Computed values

With HSE06, we obtain for Ba3CaCo2O8 (P-3m1) a maximum absolute site-projected moment within Co spheres of 3.04 Bohr magnetons and a maximum absolute site-projected moment within O spheres of 0.45 Bohr magnetons.

With r2SCAN, we obtain for monoclinic AuRhF5 (C2/c, no. 15) an electron band mass of 7.30 m_0.

Calculations on monoclinic Sn2O4Se (Cm, no. 8) with r2SCAN+rVV10 yield a total magnetic moment per atom of 0.00 μ_B/atom.

With r2SCAN, we obtain for the monoclinic Sm2RhCu (100) surface (P21/m, no. 11) a work function Φ of 2.65 eV.

Calculations on electrons in Aurivillius-phase SrBi2Ta2O9 (Cmc21) with r2SCAN + SOC yield a thermopower at 300 K for a doping level of 1e+18 cm⁻³ of -486 μV K⁻¹, a thermopower at 300 K for a doping level of 1e+19 cm⁻³ of -290 μV K⁻¹, a thermopower at 300 K for a doping level of 1e+20 cm⁻³ of -118 μV K⁻¹ and a thermopower at 300 K for a doping level of 1e+21 cm⁻³ of -29 μV K⁻¹.

With r2SCAN+U+rVV10 shifted to the HSE06 gap, we obtain for triclinic LiWCl6 (P1, no. 1) a long-wavelength limit of the optical refractive index n_∞ of 2.16, an ε_∞ of 4.65, a 589 nm refractive index of 2.35, a birefringence Δn at long wavelengths of 0.029, a birefringence value (Δn) at λ = 589 nm of 0.151 and an energy at which direct absorption first reaches 1 per micrometre of 1.34 eV.

Calculations on O(As) in monoclinic Zn2Ge2AsP3 (C2, no. 5) with r2SCAN with HSE06 band edges (remark: further charges may be stable) yield a ZPL (e⁻ capture at q = +1) of 1.02 eV, a reorganization energy for electron capture by the q = +1 defect of 0.66 eV, a mean phonon energy of the q → q − 1 electron-capture transition with q = +1 of 13 meV, a Huang–Rhys factor (lower bound) for electron capture in the +1 charge state of 52.0 and a classical barrier for nonradiative electron capture in the +1 charge state of 0.05 eV.

Calculations on trigonal NbMo2Se2Te4 (P3m1, no. 156) with BEEF-vdW yield a density of states within about 0.2 eV of the Fermi energy of 0.573 states/eV per atom.

With MACE-MPA-0 (machine-learned potential), we obtain for monoclinic Sr2HfZrP4 (P2/m, no. 10) a Voigt–Reuss–Hill shear modulus of 50.24 GPa, a polycrystalline Young's modulus (Hill) of 124.6 GPa, a VRH Poisson's ratio of 0.240, a polycrystalline longitudinal sound velocity of 5.343 km/s, a transverse wave speed c_T in a polycrystalline solid of 3.126 km/s and a Debye characteristic temperature from elastic data of 363.1 K.

Calculations on holes in Ba(PF6)F (P-1) with r2SCAN + SOC yield a peak thermoelectric power factor per relaxation time at 300 K of 12 ×10¹⁰ W/(m K² s), a peak thermoelectric power factor per relaxation time at 600 K of 14 ×10¹⁰ W/(m K² s) and a peak thermoelectric power factor per relaxation time at 900 K of 15 ×10¹⁰ W/(m K² s).

With r2SCAN + SOC, we obtain for rhombohedral LaWN3 (R3c, no. 161) (remark: The undoped crystal's own electrons and holes change the coefficient by 10 μV/K or more up to 10¹⁸ per cm³ at 900 K, and the second set's often at heavier doping and lower temperature too. Those values hang on the gap, and on giving electrons and holes the same relaxation time. r2SCAN usually makes a gap too narrow. HSE06 gives these bands a gap of 1.91 eV) a σ_aa/τ at zero doping and T = 900 K of 0.0048 ×10¹⁸ per Ω m s and a conductivity-to-relaxation-time ratio (undoped, c direction, 900 K) of 0.0055 ×10¹⁸ per Ω m s.

Calculations on trigonal RaMg2As2 (P-3m1, no. 164) with r2SCAN+rVV10 yield a m_n* parallel to the (001) plane of 0.30 m_0 and an effective electron mass in the c direction of 1.3 m_0.

With HSE06, we obtain for n-type conduction in monoclinic TaVO5 (P21/c, no. 14) a maximum PF/τ at 300 K with a Seebeck coefficient of at least 100 μV/K in magnitude of 4.4 ×10¹⁰ W/(m K² s).

With r2SCAN, we obtain for the hexagonal U2PdGa3 (10-10) surface (P63/mmc, no. 194) a surface formation energy of 1.35 J m⁻².

Calculations on Cs2PtP2 (Cmcm) with HSE06 yield an electron band mass of 0.64 m_0.

With revPBE+D3, Reuss's bound, as under hydrostatic pressure, we obtain for GdFe3(BO3)4 (R32) (remark: D3 may have made this false) a bulk modulus of 148 GPa.

Calculations on valence-band holes in B-V2O5 with HSE06 + SOC yield a peak thermoelectric power factor per relaxation time at 300 K of 8.6 ×10¹⁰ W/(m K² s), a peak thermoelectric power factor per relaxation time at 600 K of 25 ×10¹⁰ W/(m K² s) and a peak thermoelectric power factor per relaxation time at 900 K of 42 ×10¹⁰ W/(m K² s).

With r2SCAN, we obtain for monoclinic Ba15Ti24SnO64 (Cm, no. 8) a ΔE_f of -3.30 eV/atom.

With PBEsol, we obtain for neutral F(i) in trigonal Rb2NaRhBr6 (P-3m1, no. 164) (supercell of 30 atoms) a net spin magnetic moment per cell of 1 Bohr magnetons and a largest local magnetic moment (spin contribution) of 0.234 Bohr magnetons.

With r2SCAN+U, we obtain for the FeVO4-II (011) surface (terminated by 3 O over O) a sphere-integrated magnetisation of the outermost iron atoms of 3.79 Bohr magnetons.

With r2SCAN+rVV10, we obtain for Rb2CdBr3Cl (Immm) a density of states effective mass for electrons of 0.47 m_0, a 300 K effective density of conduction-band states N_C of 8.1e+18 per cm³, a CB1–CB2 separation of 2.11 eV, an effective mass of a hole (m*_h) of 2.4 m_0, an effective hole mass for density of states calculations of 8.8 m_0 and an effective density of states at the valence band edge at 300 K of 6.6e+20 per cm³.

With PBEsol, we obtain for monoclinic LiAuP2 (C2/m, no. 12) (remark: without LO-TO splitting) a highest-frequency Γ mode without LO–TO splitting of 486 cm⁻¹.

With r2SCAN + SOC, we obtain for monoclinic Cs2HgBr4 (P21/c, no. 14) a spin-splitting energy ΔE (VB) of 0.00 meV, a k-linear spin-splitting coefficient of the valence band of 0.00 eV Å, a magnitude of the conduction-band spin splitting of 0.00 meV and a conduction-band spin-splitting coefficient α of 0.00 eV Å.

Calculations on monoclinic C8H16Au2N8Ni (C2/m, no. 12) with r2SCAN+rVV10 yield a volume of 10.2 Å3/atom. When it is measured, the volume is 10.92 Å³/atom (193 K, diffraction).